orthorhombic MgScPt4Ga2 (Amm2)
functional: r2SCAN meta-GGA
cell volume per atom: 16.3 Å3/atom

tetragonal FeZrF7 (P4/mbm)
functional: r²SCAN+U+rVV10
cell volume per atom: 13.1 Å3/atom

triclinic La4Ta2O11 (P-1)
functional: GGA-PBEsol
cell volume per atom: 14.2 Å3/atom

orthorhombic Sr2Zn3O5 (Immm)
functional: HSE06 hybrid DFT
cell volume per atom: 13.0 Å3/atom

tetragonal La3RhSe2 (I4/mmm)
functional: r²SCAN+rVV10
cell volume per atom: 27.8 Å3/atom

ZrGe (Pnma)
functional: r2SCAN meta-GGA
cell volume per atom: 18.8 Å3/atom

monoclinic C4H17B11 (P21/m)
functional: r²SCAN+rVV10
cell volume per atom: 8.5 Å3/atom
measured: volume 9.33 Å³/atom (293 K, diffraction)

cubic TlAl3Te5 (P213)
functional: r2SCAN meta-GGA
cell volume per atom: 32.5 Å3/atom

rhombohedral Ra4YbMn3O12 (R-3m)
functional: r²SCAN+U
cell volume per atom: 14.2 Å3/atom

2H-carborundum (P63mc), (11-20) plane strained biaxially by -1.5%
functional: GGA-PBEsol
cell volume per atom: 10.1 Å3/atom
measured: unstrained SiC (P63mc): volume 10.34 Å³/atom (diffraction)

triclinic C6H5ClN2 (P-1)
functional: PET-OMat-S+D3(BJ) (machine-learned potential)
cell volume per atom: 11.5 Å3/atom
measured: volume 12.61 Å³/atom (123 K, diffraction)

monoclinic Bi2Si2O7 (C2/m)
functional: HSE06 hybrid DFT
cell volume per atom: 13.9 Å3/atom

tetragonal Hf3VPd12 (P4/mmm)
functional: r2SCAN meta-GGA
cell volume per atom: 15.5 Å3/atom

orthorhombic carbon bisulfide (CS2) (Pnma)
functional: PET-MAD-S 1.6+D3(BJ) (machine-learned potential)
cell volume per atom: 25.4 Å3/atom

InCuAl2O4 (P-6m2), -0.75% uniaxial strain along [11-20]
functional: r2SCAN meta-GGA
cell volume per atom: 10.8 Å3/atom

hexagonal InGa2P3 (P63mc)
functional: N12
cell volume per atom: 21.5 Å3/atom